* BaSr₃Ni (Pmn2₁, orthorhombic): r2SCAN+rVV10 bulk interlayer spacing 7.41 Å, minimum interatomic separation between neighbouring layers 4.30 Å
* alumotantite (AlTaO₄), interstitial N (Nᵢ): the study of a defect (r2SCAN, against HSE06's band edges) defect formation energy at mid-gap under the most favorable growth conditions 6.23 eV, interstitial formation energy at mid-gap (elemental reference) 5.20 eV
* Cs₃Br₂Cl (Cmcm, orthorhombic): r2SCAN total (electronic + ionic) dielectric constant 5.4
* MgCoGe2O6 (C2/c): HSE06 thermal-conductivity-weighted median phonon mean free path at 300 K from HSE06 BTE calculations 64.4 nm, four-phonon scattering fraction for heat-carrying phonons at 300 K (BTE, HSE06) 3.8 %
* CuGaSeS (Cc, monoclinic), hole transport: r2SCAN with spin–orbit coupling (remark: The undoped crystal's own electrons and holes change the coefficient by 10 μV/K or more up to 10¹⁸ per cm³ at 900 K, and the second set's often at heavier doping and lower temperature too. Those values hang on the gap, and on giving electrons and holes the same relaxation time. r2SCAN usually makes a gap too narrow. HSE06 gives these bands a gap of 1.72 eV) Seebeck coefficient (1e+18 cm⁻³ doping, 900 K) 596 μV K⁻¹, Seebeck coefficient (1e+19 cm⁻³ doping, 900 K) 521 μV K⁻¹, Seebeck coefficient (1e+20 cm⁻³ doping, 900 K) 331 μV K⁻¹, Seebeck coefficient (1e+21 cm⁻³ doping, 900 K) 168 μV K⁻¹
* Ni₂PtAl₃ (Cmmm, orthorhombic), on the lattice of Ni2CuAl3: PBEsol min. optical phonon freq. at Γ (imag. as negative) 93.59 1/cm
* NbMoInB₂ (Pmmn, orthorhombic): r2SCAN+rVV10 average volume per atom 13.8 Å3/atom
* HgGaTeI (P3m1, trigonal), two-dimensional crystal, 2 layers: PET-OMat-S+D3(BJ) (machine-learned potential) cleaving energy 0.28 J/m²
* VWCr2 (P4/mmm): r2SCAN unscreened plasma frequency 5.96 eV, root mean square (RMS) electron velocity on the Fermi surface 6.06 ×10⁵ m/s, electrical resistivity times electron MFP 9.32 ×10⁻¹⁶ Ω m², lowest plasma frequency ω_p 5.94 eV, max. plasma freq. 6.01 eV, ρ_0λ along the best axis 9.18 ×10⁻¹⁶ Ω m²
* I4/mmm Pt2Si(101) on P4/nmm ZrSiSe(001): r2SCAN+rVV10 interface separation energy 0.88 J/m², minimum interfacial distance 2.50 Å, work function difference (Pt₂Si minus ZrSiSe) 0.29 eV
* Sc2Ge5 (Imma): r2SCAN formation energy per atom -0.47 eV atom⁻¹
* La₃CoInS₇ (P6₃, hexagonal): r2SCAN barycentre of the filled part of the In 5s band referenced to the valence band edge E_v -6.55 eV, number of electrons in occupied 5p states per In atom 1.6, number of electrons in occupied 3p states per S atom 4.7, barycentre of the filled part of the S 3p band referenced to the valence band edge E_v -2.20 eV
* Ca₃CrN₃ (Cmcm, orthorhombic), (001) surface, Ca₃CrN₃-terminated, with Ca₃CrN₃ beneath: r2SCAN scalar surface stress ½ Tr f (positive if tensile) 1.3 N/m
* Cu3Au-type Mn₃Ge: HSEsol DOS within ~0.2 eV of E_F 0.600 states/eV per atom, spin polarisation in the vicinity of the Fermi level -57.83 %, maximum spin magnetic moment on a single atom 4.266 Bohr magnetons; vs observed: ordered moment 0.87 μB (powder, for Mn, saturation magnetisation per Mn)
* TaW₂ (Fd-3m, cubic): LDA (remark: doubtful: it includes the strain energy of another functional's geometry) formation energy per atom 0.13 eV atom⁻¹
* Nd₂RhSi₃ (P6/mmm, hexagonal): r2SCAN ε_2 at 3 eV excluding the intraband (Drude) term 12, ε_2 at 5 eV excluding the intraband (Drude) term 9.6